r2SCAN gives ZnBaO₂ (P3₁21) a temperature derivative of the valence band maximum energy at room temperature without thermal expansion of 0.46 meV/K, a ZPR_v at fixed lattice constants of 239 meV and a VBM renormalization at room temperature without thermal expansion of 321 meV.

r2SCAN gives ScPd4Cu (Cmmm) a wavelength of the reflectance dip of 610 nm and a reflectance at the dip of 54 %.

r²SCAN+rVV10 shifted to the HSE06 gap gives C₁₃H₉N₃O₆S₂ (P1̄) a calculated absorption threshold measured from the band-gap energy of 0.04 eV, an absorption threshold for vertical transitions at α = 10 μm⁻¹ of 2.94 eV, a direct absorption coefficient at 589 nm of 0.00 per μm and an ideal solar cell efficiency η (thickness L = 0.5 μm, direct absorption) of 13.2 %.

r2SCAN gives Mg₂Sr₃Ba₃ (Immm) a shortest Sr–Mg bond length of 3.66 Å, a shortest Ba–Mg bond length of 3.70 Å and a shortest Ba–Sr bond length of 4.22 Å.

HSE12 gives GaZnRhIr (110) (F4̄3m) (slab thickness = 6.3 Å) a calculated electronic band gap of 0.00 eV.

HSE06 predicts that positive charge carriers (holes) in SmLiGe (P6̄2m) has a highest power factor normalised by the relaxation time at 600 K of 27 ×10¹⁰ W/(m K² s) and a highest power factor normalised by the relaxation time at 900 K of 47 ×10¹⁰ W/(m K² s).

r2SCAN gives BiTeO₄ (C2) (600 K) a wavenumber below which modes carry 50% of the heat in a polycrystal with 100 nm grains of 52 1/cm and a wavenumber below which modes carry 90% of the heat in a polycrystal with 100 nm grains of 526 1/cm.

r²SCAN+SOC gives the neutral Al_Ta defect (site 2 of 2) in AlMoTa₂N₂ (P2₁/m) (24-atom host supercell, chemical potentials taken from the elemental phases) a formation energy of 0.11 eV.

r2SCAN gives GaCr5Se8 (C2/m) a m*_DOS (electrons) of 2.0 m0, an effective conduction band density of states (300 K) of 6.8e+19 cm^-3, a gap to the next-higher conduction band in the same spin channel of 0.01 eV, an energy separation to the opposite-spin conduction band minimum of 0.52 eV, an effective hole mass of 1.1 m0 and a DOS effective mass m*_DOS (holes) of 1.6 m0.

r2SCAN gives Sn₂ZnGd (112) (P4/nmm) (Sn-terminated, with Gd₂Zn₂Sn₂ beneath) a surface energy γ of 0.81 J m⁻².

HSE06 predicts that MgNaRbBr₄ (P2₁/m) has a calculated electronic band gap of 5.23 eV.

HSE06 predicts that the Te_Ga defect in Ga₂Te₃ (Cc) (4a position with (x, y, z) = (0.03, 0.25, 0.5)) (remark: further charges may be stable) has a transition level ε(+/0) measured from the VBM of 0.32 eV, a transition level ε(+/0) measured down from the CBM of 1.03 eV, a transition level ε(0/−) measured from the VBM of 0.39 eV, a transition level ε(0/−) measured down from the CBM of 0.96 eV, a transition level ε(−/3−) measured from the VBM of 1.32 eV and a transition level ε(−/3−) measured down from the CBM of 0.03 eV.

r²SCAN+rVV10 predicts that Mn₂NaCsP₂ (P4/nmm) has a formation energy per atom of -0.69 eV per atom.

r2SCAN gives Ga₃NiCo (P2/m) an unsigned quadrupole coupling constant (QCC) of Ni of 8.37 MHz and a highest-frequency Ni NQR line of 4.28 MHz.

r2SCAN gives Ir₃Cr (Pmmn) a formation energy per atom of -0.18 eV per atom.

r²SCAN+rVV10 predicts that chalcopyrite SnZnP₂ (001) (remark: may be polar) has a surface energy γ of 1.20 J m⁻².

HSE06 gives CsMnGa2(PO4)3·2H2O (C2/c) a calculated electronic band gap of 4.93 eV.

LC-ωPBE gives beta-Mg₂Si (+2% (001) biaxial strain) a calculated smallest valence-to-conduction band gap at the same k-point of 6.593 eV. Measurements on unstrained Mg2Si (Fm-3m) find a smallest direct gap of 2.17 eV (roughly, at 77 K, by reflectivity).

r²SCAN+D4 predicts that PtSeS (P3m1) has an exfoliation energy per unit area of 21.4 meV Å⁻², a monolayer ionization potential of 6.273 eV, a 2D magnetization M2D of a freestanding layer of 0 μB per nm², a calculated offset of the lowest direct gap above the band gap Eg in a free-standing single layer of 0.12 eV and a calculated bandgap difference ΔEg (isolated layer minus bulk crystal) of 1.41 eV.

r2SCAN predicts that PbFeAg₂S₄ (Fmm2) has a polycrystalline longitudinal sound velocity of 3.494 km s⁻¹, a shear sound speed (polycrystalline) of 1.382 km s⁻¹ and a Debye temperature derived from elastic moduli of 162.2 K.

r2SCAN gives Mn₅Nb₄Hf (P4/mmm) a g(EF) of 0.33 per eV per atom.

r2SCAN predicts that La3CoGe2 (Pnma) has a formation energy per atom of -0.70 eV per atom.

r2SCAN gives amorphous Ge₄₈S₃₇Se₁₅ (remark: a learned potential made the glass) a zero-frequency dielectric constant of 17.263.

PBEsol predicts that Au₂RhRu (I4̄m2) has a K0 of 239 GPa.